Computed values

| compound | symmetry | theory | remark | result | observed |
|---|---|---|---|---|---|
| RbPrZnS3 | Pnma | HSE06 hybrid DFT | 4f levels left out | calculated smallest direct gap 2.31 eV | - |
| Cs$_2$NaTlBi$_2$ | Ibam | HSE06 hybrid DFT | - | calculated smallest direct gap 0.54 eV; calculated fundamental gap including spin–orbit effects 0.00 eV | - |
| InAl$_3$P$_4$ | P$\bar{4}$3m | HSE06 hybrid DFT | - | calculated smallest direct gap 2.41 eV; calculated fundamental gap including spin–orbit effects 2.36 eV | - |
| Li4NbO5 | P-1 | HSE06 hybrid DFT | - | calculated smallest direct gap 1.88 eV | - |
| Sc$_2$O$_3$ | R$\bar{3}$c | r2SCAN meta-GGA | - | calculated smallest direct gap 4.86 eV | Sc2O3 (bixbyite, Ia-3): band gap = 6.3 eV |
| Nb2SiTe4 | P-1 | HSE06 hybrid DFT | - | calculated smallest direct gap 0.63 eV; calculated fundamental gap including spin–orbit effects 0.35 eV; calculated SOC-corrected minimum direct gap 0.60 eV | Nb2SiTe4 (monoclinic layered, P21/c): band gap = 0.3 eV (single crystal, 77 K, ARPES) |
| MgHfSe$_3$ | Cmc2$_1$ | HSE06 hybrid DFT | - | calculated smallest direct gap 2.09 eV; calculated fundamental gap including spin–orbit effects 1.99 eV; calculated SOC-corrected minimum direct gap 2.02 eV | - |
| C$_{15}$H$_{10}$Br$_4$N$_2$ | P$\bar{1}$ | HSE06 hybrid DFT | - | calculated smallest direct gap 3.42 eV; calculated fundamental gap including spin–orbit effects 3.33 eV | - |
| Cs$_2$Mn$_3$S$_4$ | C222 | HSE06 hybrid DFT | - | calculated smallest direct gap 3.38 eV | - |
| Pb2(VO)3(SeO3)5 | Pnma | HSE06 hybrid DFT | - | calculated smallest direct gap 3.97 eV | - |
| LaVF6 | Fm-3m | r²SCAN+U | - | calculated smallest direct gap 1.90 eV | - |
| ZnAlPS | R3m | HSE06+D3 | - | calculated smallest direct gap 3.22 eV; ρ 3.31 g/cc; energy above the convex hull of competing phases -5 meV per atom | - |